Measurements on ZnTe (zinc blende, F-43m) find a highest zone-centre phonon of 177 cm⁻¹ (single crystal, 300 K, off-resonance Raman). When zinc telluride (ZnTe) (P4_2/mnm, no. 136) is calculated with r2SCAN+rVV10 (remark: has imaginary modes; without LO-TO splitting), the maximum zone-center phonon frequency (no LO-TO splitting) is 198 cm⁻¹.

When Al1 Ca1 Mg1 Zn2 (I-4m2, no. 119) is calculated with DFT-r2SCAN (remark: without LO-TO splitting), the maximum zone-center phonon frequency (no LO-TO splitting) is 272 cm⁻¹.

In the lab, Cs2SnBr6 (Fm-3m) shows a highest zone-centre phonon of 222 cm⁻¹ (298 K, nu3 (t1u) mode). When vacancy-ordered double perovskite Cs2SnBr6 (Fm-3m) is calculated with DFT-r2SCAN (remark: without LO-TO splitting), the maximum zone-center phonon frequency (no LO-TO splitting) is 207 cm⁻¹.

We ran DFT-r2SCAN on Cr1 F6 Sb1 (R-3, no. 148) (cell parameters taken from MoSbF6) (remark: without LO-TO splitting) and found that its maximum zone-center phonon frequency (no LO-TO splitting) is 560 cm⁻¹.

We ran r2SCAN+D3(BJ) on Ag1 Cs1 O4 Os1 (I-4, no. 82) (cell parameters taken from CsNaOsO4) (remark: without LO-TO splitting) and found that its maximum zone-center phonon frequency (no LO-TO splitting) is 870 cm⁻¹.

We ran SOGGA on Be4 Hg2 S3 Se3 (P3m1, no. 156) (remark: without LO-TO splitting) and found that its maximum zone-center phonon frequency (no LO-TO splitting) is 639 cm⁻¹.

We ran DFT-PBEsol on cubic perovskite BaMoO3 (Pm-3m, no. 221) (biaxially strained by +2.4% in the (001) plane) (remark: without LO-TO splitting) and found that its maximum zone-center phonon frequency (no LO-TO splitting) is 596 cm⁻¹.

When Ag3 As4 Au1 Ca4 (Imm2, no. 44) (cell parameters taken from Ca4Ag3AuP4) is calculated with SevenNet-l3i5 (machine-learned potential) (remark: without LO-TO splitting), the maximum zone-center phonon frequency (no LO-TO splitting) is 231 cm⁻¹.